Simulation summary

According to r2SCAN, CrMn6SnN2 [P4/mmm] has an ε_2^inter(0.5 eV) of 46, an ε_2^inter(0.75 eV) of 37, an ε_2^inter(1 eV) of 30, an ε_2^inter(1.25 eV) of 24, an ε_2^inter(1.5 eV) of 20 and an ε_2^inter(2 eV) of 19.

According to r2SCAN + SOC, Ca3AsN [Pnma] has an undoped electrical conductivity over relaxation time along the a axis at 600 K of 2.5e-05 ×10¹⁸ per Ω m s, an undoped electrical conductivity over relaxation time along the a axis at 900 K of 0.0029 ×10¹⁸ per Ω m s, a σ_b/τ (undoped, 600 K) of 2.8e-05 ×10¹⁸ per Ω m s, a σ_b/τ (undoped, 900 K) of 0.0031 ×10¹⁸ per Ω m s, an intrinsic c-axis conductivity normalised by the relaxation time τ at 600 K of 2.3e-05 ×10¹⁸ per Ω m s and an intrinsic c-axis conductivity normalised by the relaxation time τ at 900 K of 0.0027 ×10¹⁸ per Ω m s.

According to PBEsol, the (101) surface of Hf4GeSi [P4/mcc] (6.1 Å film) has a N(E) within ~0.2 eV of E_F of 0.893 states/eV per atom.

According to r2SCAN, LaNiSi (lanthanum nickel silicide) [I4_1md, #109] (remark: without LO-TO splitting) has a highest optical phonon frequency at Γ of 302 cm-1.

At the r2SCAN level, Ca3Zn3Ga2 intermetallic [Cmcm, #63] shows a CIE L* of 82, a CIE 1976 a* coordinate of -1, a CIE 1976 b* coordinate of 6 and a chroma (C*_ab) of 6.

According to r2SCAN, FeNi2Pd5 intermetallic [Pbam, #55] has a magnetization M of 0.84 μ_B/atom.

According to PBEsol, Hg3SSe2 [P3m1, #156] has a formation enthalpy of -0.20 eV per atom.

At the r2SCAN+rVV10 level, Ba2IrCu intermetallic [R3m, #160] (remark: metallic, and in good metals electrons carry most of the heat) shows a κ_e at 300 K (Wiedemann–Franz, r2SCAN) of 34 W/m·K, a Pugh ratio (K/G) of 3.28, a v_l of 2.33 km/s, a transverse sound velocity of 1.09 km/s, an average speed of sound of 1.22 km/s, a Debye temperature θ_D of 112 K and a κ_L,min of 0.24 W/m·K.

At the HSE06 level, Al4SiGe3P4 [Cm, #8] shows a m_h* (harmonic average over directions) of 0.228 m₀, a polycrystalline shear modulus in the Voigt-Reuss-Hill approximation of 52.55 GPa, a Young's modulus E in the Hill approximation of 130.8 GPa, a largest normal-mode wavenumber at the simulation cell's Brillouin-zone center of 446.5 cm-1, a ΔH_mix relative to AlSiP (R3m) and AlGeP (R3m) of 8.314 meV per atom and a ν_H of 0.244.

According to r2SCAN, La3UO6Cl3 [P6_3/m, #176] (remark: without LO-TO splitting) has a highest optical phonon frequency at Γ of 704 cm-1.

At the r2SCAN level, BePtO3 (beryllium platinum oxide) [R-3c, #167] shows a ρ of 8.95 g/cm^3, an energy relative to competing phases of 115 meV per atom and an E_coh per atom of 5.05 eV per atom.

According to r2SCAN+U, Na2CoTiF8 [Cmmm] has an E_hull of 61 meV per atom and a ρ of 3.21 g/cm^3.

According to HSE06, a neutral S monovacancy (site 3 of 4) in SrAs2S4 [P1, #1] (periodic cell with 35 atoms) has a calculated widest gap in the density of states around E_F of 2.152 eV and a calculated ε(lowest unoccupied) − ε(highest occupied) of 2.152 eV.

At the r2SCAN level, TbOsB2 [Pnma] shows a plasma frequency of 1.88 eV, a square root of the mean-square Fermi velocity of 2.14 ×10⁵ m/s, a ρ_0λ product of 32.4 ×10⁻¹⁶ Ω m², a min. plasma freq. of 1.66 eV, a max. plasma freq. of 2.07 eV and a figure of merit ρλ along the optimal transport axis of 27.9 ×10⁻¹⁶ Ω m².

At the r2SCANh level, Ag2HgGeS2Te2 [C2] (-4.5% uniaxial strain along [010], other dimensions held) shows a calculated energy gap of 0.94 eV.

According to r2SCAN+rVV10 with HSE06 band edges, a Br-for-Cl substitution in C10Cl8 [P2_1/c, #14] (position 4e, fractional coordinates 0.47, 0.5, 0.16, with the crystal's decomposition phases as atomic reservoirs) has an E_form at the VBM (q = 0) of 1.39 eV.

According to r2SCAN, Ti3Si (titanium silicide) [Cmcm, #63] has a ρλ figure of merit along the worst transport axis of 46.8 ×10⁻¹⁶ Ω m².

According to r2SCAN+rVV10, Na2Ca3Cl8 [C2/m] has a DOS effective mass m_d* of the conduction band of 0.51 m₀, an effective density of states for electrons at T = 300 K of 9e+18 cm⁻³, a gap to the next-higher conduction band of 0.06 eV, an effective mass of holes of 4.4 m₀, a hole density-of-states effective mass of 7.2 m₀ and an effective density of states at the valence band edge at 300 K of 4.8e+20 cm⁻³.

According to DD-r2SCANH with spin-orbit coupling, Zn2SnAs2I2 [P-4m2] has a calculated energy gap of 1.78 eV.

At the PET-MAD-S 1.6 (machine-learned potential) level, Li2In2S3Se [C2, #5] shows a formation enthalpy of -1.13 eV per atom.

According to r2SCAN + SOC, free carriers (electrons) in Bi2Sb2S3 [R-3m, #166] (remark: The undoped crystal's own electrons and holes change the coefficient by 10 μV/K or more up to 10¹⁸ per cm³ at 300 K, up to 10¹⁹ at 600 K and up to 10²⁰ at 900 K, and the second set's often at heavier doping and lower temperature too. Those values hang on the gap, and on giving electrons and holes the same relaxation time. r2SCAN usually makes a gap too narrow. HSE06 gives these bands a gap of 0.20 eV) has a peak relaxation-time-normalized power factor at 300 K with S at least 100 μV K⁻¹ in absolute value of 13 ×10¹⁰ W/(m K² s).

At the r2SCAN level, Cr4RuRh intermetallic [F-43m, #216] (remark: With all its spins parallel, the crystal lies 0.21 meV per spin above this order in r2SCAN, which is far less than in the model. So its spins don't follow the model, and none of these values can be relied on) shows a mean Cr spin magnetic moment including the spin polarization it induces of 0.22 Bohr magnetons.

According to r2SCAN, Ca3Pd2Si4 (calcium palladium silicide) [C2/m, #12] has a V_zz(Pd) of 5.87 ×10²¹ V/m², an electric field gradient asymmetry η at the palladium nucleus of 0.47, a magnitude of e²qQ/h at the Pd site of 93.7 MHz and a highest NQR transition frequency for Pd of 27.0 MHz.

According to HSE06, the (11-20) surface of FeCo3Ni2 intermetallic [P3m1, #156] (3.7 Å thick layer) has a magnetization M of 1.79 μ_B/atom.

According to r2SCAN, Zr6SiAs2 [P-62m] has an unscreened Drude ħω_p of 1.93 eV, an energy of the lowest-lying plasmon of 17.92 eV, a localised surface plasmon Q factor (−ε_1/ε_2) for 633 nm light of 0.21, a solar absorptivity of the opaque material of 43 %, a visible light transmittance of a 10 nm film of 25 % and a hyperbolic bandwidth of 0.00 eV.

According to DD-RSH-CAM, a C-for-O substitution in V2O3(SeO4)2 [C2/c, #15] (Wyckoff site 8f, x = 0.24, y = 0.15, z = 0.28) (remark: further charges may be stable) has a (+2/+4) defect level above the top of the valence band of 2.38 eV, a (+2/+4) defect level below the bottom of the conduction band of 3.07 eV, a (+1/+2) defect level above the top of the valence band of 2.59 eV and a (+1/+2) defect level below the bottom of the conduction band of 2.86 eV.

According to mBEEF, CuPdZnGa intermetallic [F-43m, #216] has a calculated energy gap of 0.00 eV.

According to r2SCAN+rVV10 with HSE06 band edges, the LiCoO2(0001) (R-3m)/CaO(100) (Fm-3m) heterojunction has a valence band offset ΔE_v (positive if lower in CaO) of -0.0290 eV and a conduction band offset ΔE_c (positive if lower in CaO) of -1.09 eV.

According to LDA, CdO [Fm-3m] (-2% biaxial strain in the (001) plane) has a volume of 12.5 Å³ per atom. In the lab, unstrained CdO (Fm-3m) shows a volume of 12.94 Å³/atom (diffraction).

At the PBEsol level, ZrTaSi [I4/mmm] (+3% shear strain between [001] and [100]) shows a N(E) within ~0.2 eV of E_F of 0.500 states/eV per atom, a strain energy of 4.320 meV per atom and a σ_shear of 2.605 GPa.

According to r2SCAN+rVV10, Sb(0001) on MoO2(010) (tugarinovite structure) has an interface separation energy of 0.35 J m-2, a work of adhesion (capped at twice the metal surface energy) of 0.35 J m-2 and an interfacial distance of 2.62 Å.

According to r2SCAN with HSE06 band edges, a native Co interstitial in orthorhombic perovskite YCoO3 (assuming phase equilibrium with the bulk decomposition products) (remark: further charges may be stable) has an E_form at the VBM (q = +1) of 3.24 eV.